Calculations on dolomite CaMg(CO3)2 (R-3) with r²SCAN yield a single-crystal elastic constant C15 of -13.9 GPa.

With r2SCAN+rVV10, we obtain for MoO3(100)/RuGa2(001) a work of interfacial separation of 0.95 J/m², a minimum distance across the interface d_min of 2.00 Å and an interface dipole of 1.72 eV.

With r²SCAN, we obtain for Li2Tl2US4 (C2/m, no. 12) a saturation magnetic polarisation J_s of 0.11 T.

With r²SCAN, we obtain for Ca3Ga4O9 (Cmm2) an energy above hull (E_hull) of 0.0 meV per atom, an E_coh per atom of 5.27 eV/atom and a mass density of 4.24 g/cm³.

Calculations on KNaS (Pnma, no. 62) with r²SCAN yield a single-crystal elastic constant C11 of 49.6 GPa, a single-crystal elastic constant C12 of 16.1 GPa, a single-crystal elastic constant C13 of 15.0 GPa, a single-crystal elastic constant C22 of 52.6 GPa, a single-crystal elastic constant C23 of 22.9 GPa and a single-crystal elastic constant C33 of 40.1 GPa.

Calculations on Gd3NbO7 (Pc, no. 7) with r²SCAN yield a Weiss temperature θ_W of -11 K.

Calculations on calcium chlorite (Ccce, no. 68) (temp. 300 K) with r2SCAN+rVV10 yield a phonon frequency at which cumulative κ_lat reaches 50% of the total of 70 cm^-1 and a phonon frequency at which cumulative κ_lat reaches 90% of the total of 200 cm^-1.

In the lab, Re2O7 (P212121) shows a = 5.448, b = 12.508, c = 15.196 Å (diffraction, on the paper's own axes). Calculations on perrhenic anhydride (P212121, no. 19) with PBE (remark: it relaxed far from the starting structure) yield a cell length a of 5.629 Å, a unit cell dimension b of 13.134 Å and a c-axis lattice parameter of 16.638 Å.

Calculations on MgRuB2 (Pnma, no. 62) with r²SCAN yield an interband imaginary permittivity ε″ at 0.5 eV of 58, an interband imaginary permittivity ε″ at 0.75 eV of 55, an interband imaginary permittivity ε″ at 1 eV of 45, an interband imaginary permittivity ε″ at 1.25 eV of 39, an interband imaginary permittivity ε″ at 1.5 eV of 22 and an interband imaginary permittivity ε″ at 2 eV of 15.

Calculations on SrCaMgP2 (Cmc21, no. 36) with r2SCAN and r2SCAN+rVV10 (remark: signs depend on the cell's orientation) yield an electro-optic coefficient r23 of -2.10 pm/V, an electro-optic coefficient r33 of 1.81 pm/V, an electro-optic coefficient r42 of -1.37 pm/V, an electro-optic coefficient r13 of -0.62 pm/V and an electro-optic coefficient r51 of 0.47 pm/V.

With HSE06, we obtain for C3H6CdO6 (C2/c) a computed E_g (1L) of 6.05 eV.

Calculations on Eu2GeS4 (P21, no. 4) with r²SCAN yield a magnetization M of 2.0 μB per atom.

With r2SCAN shifted to the HSE06 gap, we obtain for K2HfWO6 (Fm-3m, no. 225) a long-wavelength refractive index of 2.14, an ε_∞ of 4.56, a n at 589 nm of 2.22, an Abbe coefficient of 19, a direct absorption onset at α = 1 μm⁻¹ of 4.07 eV and a computed E_onset − E_g of 0.64 eV.

Calculations on K3Na2TiF9 (P-3m1) with r²SCAN yield a mean K Bader volume of 20.1 Å3, a mean Na Bader volume of 7.6 Å3, a mean Ti Bader volume of 6.4 Å3 and a mean F Bader volume of 16.2 Å3.

With r²SCAN, we obtain for Au3Zn2Al2 (C2/m, no. 12) an interband imaginary permittivity ε″ at 3 eV of 12 and an interband imaginary permittivity ε″ at 5 eV of 4.3.

Calculations on La12MgIn3 (P4/mmm, no. 123) with r²SCAN yield a La 5d orbital occupancy per atom of 2.3, a band center ε_5d − E_F of occupied La states of -0.99 eV, a La 4f orbital occupancy per atom of 0.1, a band center ε_4f − E_F of occupied La states of -0.71 eV, an In 5s orbital occupancy per atom of 1.2 and a band center ε_5s − E_F of occupied In states of -5.16 eV.

With r2SCAN, from the Fermi surface, we obtain for purple plague (gold dialuminide) (Fm-3m, no. 225) a direction-averaged plasma frequency of 7.77 eV.

With PBEsol, we obtain for In2Ga2P2AsSb (C2) a V/N of 25 Å³/atom.

With r²SCAN, we obtain for ZrNiZnAl (F-43m, no. 216) a R(450 nm) of 48 %, a R(550 nm) of 40 %, a R(633 nm) of 47 % and a R(650 nm) of 48 %.

Experiment gives AlAs (F-43m) a static permittivity of 10.1 (zincblende, 298 K). Calculations on B3 aluminium arsenide with r2SCAN+D4 yield a total (electronic + ionic) dielectric constant of 10.

Calculations on Sr2MnGaTe5 (Cmc21, no. 36) (temp. 300 K) with r2SCAN+rVV10 (remark: metallic, and in good metals electrons carry most of the heat; the lattice part leaves out scattering by electrons, so may be too high) yield a lattice thermal conductivity κ_L in the a direction of 1.5 W/(m K), a LTC along the b-axis of 0.42 W/(m K) and a lattice part of the thermal conductivity along c of 0.48 W/(m K).

With HSE06 with spin-orbit coupling where it matters, at 300 K, we obtain for defect chalcopyrite HgIn2Te4 a density of states effective mass for electrons m_de with the HSE06 hybrid functional of 0.11 m_0.

Calculations on Bi6Cr2O15 (Ccc2) with HSE06 yield a computed direct band gap of 3.49 eV, a bandgap calculated with spin–orbit coupling (SOC) of 3.47 eV and a computed minimum direct band gap with spin-orbit coupling of 3.49 eV.

With PBEsol, we obtain for Pd4Ag2ZnGa (P4/mmm, no. 123) a V/N of 15 Å³/atom.